InSc$_3$S$_6$ (No. 146) by rSCAN (remark: doubtful: it includes the strain energy of another functional's geometry) => ΔE$_f$ -1.83 eV per atom
Cu$_4$Ag$_3$Pt (No. 25), +1.5% biaxial strain in the (010) plane, other dimensions held by DFT-r2SCAN => density of states within about 0.2 eV of the Fermi energy 0.235 states/eV per atom, total energy per atom referenced to zero strain 5.360 meV per atom, ⟨σ$_∥$⟩ (tension positive) 4.114 GPa
HgIrS$_4$ (No. 10) by DFT-PBEsol => density of states within about 0.2 eV of the Fermi energy 0.451 states/eV per atom, modulus of rigidity (Hill average) 31.11 GPa, modulus of elasticity (Hill average) 79.65 GPa, Poisson's ratio (Voigt–Reuss–Hill average) 0.280, polycrystalline longitudinal elastic wave velocity v$_l$ 3.656 km/s, S-wave velocity of the polycrystalline material 2.020 km/s
ScMnBi$_2$O$_6$ (No. 14) by DFT-r2SCAN => highest magnetic moment on any atom 3.25 μB, magnetization 0.00 T, magnetic energy difference ΔE = E$_{other}$ − E$_{FM}$ (lowest-energy other order) -2 meV per magnetic atom
Sn$_3$SiGe$_4$ (No. 8), at 1.5 GPa by DFT-r2SCAN => V/N 26.3 Å³ per atom
PdZr$_6$Ge$_2$ (No. 189) by DFT-r2SCAN => absolute value of eQV_zz/h at the germanium nucleus 23.2 MHz, maximum germanium nuclear quadrupole resonance (NQR) frequency 3.87 MHz
CdIn2S4 (Fd-3m) by rev-vdW-DF2 => cell parameter a 10.938 Å; vs experimental value: a = 10.797 Å
AuCu2AsTe4 (I-42m), on the lattice of AgCu2AsTe4 by DFT-PBEsol => density of states within about 0.2 eV of the Fermi energy 0.359 states/eV per atom
Au$_4$LaSi$_2$ (No. 65) by DFT-r2SCAN => V/N 19.1 Å³ per atom
manganese(III) carbonate (No. 1) by r2SCAN+U => spin splitting between the valence band edges 0.89 eV, width of the fully spin-polarized energy window above the CBM 0.35 eV
Pd$_3$Ni$_3$Ti$_2$ (No. 47) by DFT-r2SCAN => V$_{zz}$(Ti) -0.08 ×10²¹ V/m², electric field gradient asymmetry η at the titanium nucleus 0.15, absolute value of eQV_zz/h at the titanium nucleus 0.488 MHz, maximum titanium nuclear quadrupole resonance (NQR) frequency 0.104 MHz
rock salt strontia (No. 225), -1.2% biaxial strain in the (110) plane by MS2 => theoretical smallest valence-to-conduction band gap at the same k-point 3.629 eV; vs experimental value: unstrained SrO (NaCl structure, Fm-3m): smallest direct gap 5.79 eV (2 K, at X)
SrCaMgSbAs (Cmc21), As vacancy by r2SCAN+rVV10 with HSE06 band edges => zero-phonon line energy E$_{ZPL}$ for capture of a hole by the defect with charge 0 1.21 eV, reorganization energy for hole capture by the q = 0 defect 0.27 eV, mean energy of the phonons coupled to hole capture by a centre of charge 0 22 meV, lower bound on the Huang–Rhys factor S for hole capture in charge state 0 12.2, classical hole capture barrier (q = 0) 0.82 eV, emission maximum assuming radiative hole capture by a center of charge 0 0.94 eV
GaFe$_2$ (No. 71) by DFT-r2SCAN => magnetization M 1.69 Bohr magnetons per atom
PbLiTeF (No. 129), at 6 GPa by DFT-PBEsol (remark: without LO-TO splitting) => highest-frequency Γ mode without LO–TO splitting 422 cm⁻¹
monoclinic barium bismuthate (No. 12), (20-1) face, top layer half a plane of Bi, then O by DFT-r2SCAN => surface formation energy 0.82 J/m²
C$_{14}$H$_{10}$Au$_2$CuN$_6$ (No. 14) by r2SCAN+rVV10 => V$_{zz}$(Cu) -13.4 ×10²¹ V/m², electric field gradient asymmetry η at the copper nucleus 0.29, absolute value of eQV_zz/h at the copper nucleus 71.2 MHz, maximum copper nuclear quadrupole resonance (NQR) frequency 36.1 MHz
Cu$_3$SbS$_4$ (No. 31), F$_\text{S}$, site 2a at 0 0.83 0.11, in the growth that favours it most by r2SCAN with HSE06 band edges (remark: further charges may be stable) => formation energy ΔE$_f$ with the Fermi level at the center of the bandgap 0.97 eV
arsenopyrite-type FeAsTe, -1% uniaxial strain along [010] by HISS (remark: without LO-TO splitting) => highest-frequency Γ mode without LO–TO splitting 360 cm⁻¹
anilite (Cu$_7$S$_4$) by DFT-r2SCAN (remark: metallic, and in good metals electrons carry most of the heat) => ratio of bulk modulus to shear modulus 4.91, longitudinal wave velocity 4.48 km/s, speed of sound (transverse waves) 1.79 km/s, mean sound velocity v$_m$ 2.03 km/s, Debye temp. 244 K, minimum phonon thermal conductivity 0.73 W/m·K
frankdicksonite (barium fluoride), Ba$_\text{i}$ by DD-RSH-CAM (remark: further charges may be stable) => transition level ε(1+/2+) measured from the VBM 10.08 eV, transition level ε(1+/2+) measured down from the CBM 2.38 eV, transition level ε(0/1+) measured from the VBM 10.49 eV, donor ionization energy (0/1+) 1.97 eV
Mg$_4$YBa (No. 216) by DFT-r2SCAN => number of 5p electrons per barium atom in filled states 6.0, DOS-weighted average of E − E$_F$ over occupied Ba 5p states -13.74 eV, number of 4d electrons per yttrium atom in filled states 2.4, DOS-weighted average of E − E$_F$ over occupied Y 4d states -0.91 eV
melt-quenched amorphous S$_{80}$As$_{12}$Ge$_8$ by r2SCAN with HSE06's shift (remark: a learned potential made the glass; this method failed a lab check: Tauc gap, between like materials) => theoretical Tauc band gap 2.361 eV
Pd$_6$B (No. 70) by DFT-r2SCAN => product of resistivity and electron mean free path along the least favourable axis 11.9 ×10⁻¹⁶ Ω m²
Zr5Te6 (P-3m1) by r2SCAN+rVV10 => stiffness matrix element C$_{11}$ 130 GPa, stiffness matrix element C$_{12}$ 44.1 GPa, stiffness matrix element C$_{13}$ 59.8 GPa, stiffness matrix element C$_{33}$ 116 GPa, stiffness matrix element C$_{44}$ 67.7 GPa, stiffness matrix element C$_{14}$ 2.9 GPa
Ga$_2$MgGeN$_4$ (No. 121), Sb$_\text{Ge}$, in the growth that favours it most by r2SCAN with HSE06 band edges (remark: further charges may be stable) => formation energy at the VBM for charge state +1 0.21 eV
GaFe$_4$Nb (No. 216) by r2SCAN + spin-orbit coupling => Nb orbital moment for magnetization along the a axis -0.024 μB, Fe orbital moment for magnetization along the a axis 0.042 μB
Pr2CuO4 (Cmce) by r2SCAN+U => V/N 13.4 Å³ per atom; vs experimental value: Pr2CuO4 (I4/mmm): volume 13.69 Å³/atom (diffraction)
CuInSnS4 (Imma), holes by HSE06 + spin-orbit coupling => Seebeck coefficient α for a doping density of 1e+18/cm³ at 600 K 772 uV/K, Seebeck coefficient α for a doping density of 1e+19/cm³ at 600 K 574 uV/K, Seebeck coefficient α for a doping density of 1e+20/cm³ at 600 K 376 uV/K, Seebeck coefficient α for a doping density of 1e+21/cm³ at 600 K 179 uV/K
InAuCo (No. 156) by MACE-MPA-0 (machine-learned potential) => elastic constant C$_{11}$ 181.1 GPa, elastic constant C$_{12}$ 109.1 GPa, elastic constant C$_{13}$ 83.38 GPa, elastic constant C$_{33}$ 172.9 GPa, elastic constant C$_{44}$ 21.89 GPa
double perovskite NbCoSr$_2$O$_6$ (No. 225) by PET-OMAD-S (machine-learned potential) (remark: without LO-TO splitting) => highest-frequency Γ mode without LO–TO splitting 791 cm⁻¹
HgAg$_4$Ge$_2$S$_7$ (No. 9), V$_\text{Ge}$, site 4a at 0.35 0.33 0.78 by r2SCAN with HSE06 band edges (remark: further charges may be stable) => transition level ε(1+/2+) measured from the VBM 0.49 eV, transition level ε(1+/2+) measured down from the CBM 1.14 eV, transition level ε(0/1+) measured from the VBM 0.99 eV, donor ionization energy (0/1+) 0.64 eV, transition level ε(2−/0) measured from the VBM 1.03 eV, transition level ε(2−/0) measured down from the CBM 0.59 eV